Calculated properties

| Crystal | Space group | System | lab value | Method | Remark | Result |
|---|---|---|---|---|---|---|
| Ni2Al | P-3m1 | - | - | r²SCAN | - | calculated bandgap 0.00 eV |
| TeO2 | Pmc2_1 | - | TeO2 (P41212): band gap = 3.58 eV (powder, 295 K, diffuse reflectance) | HSE | - | calculated bandgap 4.32 eV |
| Co17VO24 | P-3m1 | - | - | a learned potential, quasi-harmonic to first order, on a structure that the potential relaxed and DFT didn't | - | α_c (300 K, MLIP) 3.1 ppm/K |
| KCrO2 | P6_3/mmc | - | - | r²SCAN | - | frozen-geometry energy gain of ferromagnetic over antiparallel order -16.3 meV per magnetic atom; change in ferromagnetic stabilization energy per 1% increase in volume 2.52 meV per magnetic atom; local moment size ratio m_FM/m_AFM 1.02; excess volume ΔV/V of the FM configuration over the antiparallel configuration 0.64 %; absolute change in the FM–AFM energy difference for a 1% volume increase 2.52 meV per magnetic atom; absolute volumetric strain at which the two magnetic states would have equal energy 4.7 % |
| Tc2Al3 | P-3m1 | - | - | r²SCAN | - | enthalpy of formation -0.18 eV per atom |
| La3Ag3Sb4 | I-43d | - | - | r²SCAN | - | crystallographic density D_x 7.61 g/cm^3; formation energy with respect to competing phases 52 meV atom⁻¹; cohesive energy E_c 3.96 eV per atom |
| AgAuGa2Te4 | I-4 | - | - | r²SCAN | - | calculated bandgap 0.24 eV |
| Pb2BiVO6 | P4/mmm | at 6 GPa | - | GGA-PBEsol | not the ground state | unit-cell edge length a 4.092 angstrom; lattice parameter c 8.008 angstrom; crystallographic density D_x 9.540 g/cm^3; average nearest-neighbor distance 2.095 angstrom; minimum first-shell distance around V 1.791 angstrom; largest V–ligand distance in the first coordination shell 1.791 angstrom |
| LiCaH3 | R-3c | - | - | HSE | - | calculated smallest direct gap 3.58 eV |
| LiPaO3 | R3c | - | - | GGA-PBEsol | - | cell volume per atom 13.0 Å³ per atom |
| CsCu3Se2 | C2 | - | - | HSE | - | enthalpy of formation -0.55 eV per atom |
| zinc-blende AlP | F-43m | +2.4% biaxial strain in the (001) plane | - | PBE+D3 | - | strain energy E_s 9.149 meV atom⁻¹; mean biaxial stress (tension positive) 2.896 GPa |
| Dy2Sc3S6 | P-31c | - | - | r²SCAN | 4f moments left out | total magnetic moment per atom 0.00 Bohr magnetons per atom |
| Ti3N | P-31m | - | - | r²SCAN | - | enthalpy of formation -1.04 eV per atom |
| YNpCN | P4/nmm | - | - | r²SCAN | - | bulk modulus K 148 GPa |
| Li8As2Te | Immm | - | - | r²SCAN | - | crystallographic density D_x 3.04 g/cm^3; formation energy with respect to competing phases 32 meV atom⁻¹; cohesive energy E_c 2.77 eV per atom |
| Ni4SnGe3 | Pmn2_1 | pH: 7 | - | a Pourbaix diagram (r2SCAN, with tabulated energies of ions and oxides) | - | Pourbaix decomposition energy at pH 7 and 1.23 V 3.72 eV per atom; proportion of atoms other than O and H forming aqueous or gaseous species at 1.23 V and pH 7 88 %; V(O-containing solid products)/V(parent) at pH 7, E = 1.23 V 0.3 |
| Tl2SbF5 | Cm | - | - | PBE0 | - | calculated bandgap 4.96 eV |
| LaPaO4 | R-3m | - | - | r2SCAN, of the electrons alone, at long wavelengths | - | RI 2.241; optical birefringence 0.003 |
| Ca3TlCd2 | P-3m1 | - | - | PET-OMAD-S (machine-learned potential) | - | bulk modulus K 35 GPa |
| Ta2CN2 | P-3m1 | - | - | r2SCAN+rVV10 | - | crystallographic density D_x 10.74 g/cm^3; formation energy with respect to competing phases 338 meV atom⁻¹; cohesive energy E_c 7.60 eV per atom |
| Cs2GeS3 | C2/m | - | - | r2SCAN+rVV10 | - | cell volume per atom 33.4 Å³ per atom |
| (51-2) Cu4AuSc5O10 surface | C2/m | - | - | r²SCAN | - | surface IE (semilocal DFT) 4.80 eV; semilocal electron affinity χ = E_vac − E_C 2.39 eV |
| GaAl2P2As | I-4m2 | - | - | PET-OMat-S+D3(BJ) (machine-learned potential) | without LO-TO splitting | highest-frequency Γ mode without LO–TO splitting 445 cm^-1 |
| PtCoNiAl3 | P4mm | - | - | GGA-PBE | - | cell volume per atom 12.8 Å³ per atom |
| cubic RbNiF3 | Pm-3m | - | RbNiF3 (6H hexagonal perovskite, P63/mmc): saturation moment per atom = 0.152 μB (4.2 K) | r2SCAN+U | - | total magnetic moment per atom 0.00 Bohr magnetons per atom |
| CeIrGe | Pnma | - | - | r²SCAN | - | crystallographic density D_x 11.44 g/cm^3; formation energy with respect to competing phases 29 meV atom⁻¹; cohesive energy E_c 5.90 eV per atom; density of states at the Fermi level 0.64 per eV per atom |
| LiNi2Al3 | P-3m1 | - | - | r²SCAN | - | calculated bandgap 0.00 eV |
| HgPdF4 | P4/mbm | - | - | HSE | - | calculated smallest direct gap 2.05 eV |
| BaRh2Ge2 | I4/mmm | - | - | phonons alone in PBEsol, at 300 K | - | electron mean free path λ (300 K) 14.7 nm |
| cubic Li3Bi | - | - | density = 5.03 g/cm³ (cubic, X-ray) | r2SCAN+rVV10 | - | crystallographic density D_x 5.13 g/cm^3; formation energy with respect to competing phases -66 meV atom⁻¹; cohesive energy E_c 2.47 eV per atom |
| KBi2VO6 | R3 | - | - | r²SCAN | without LO-TO splitting | highest-frequency Γ mode without LO–TO splitting 754 cm^-1 |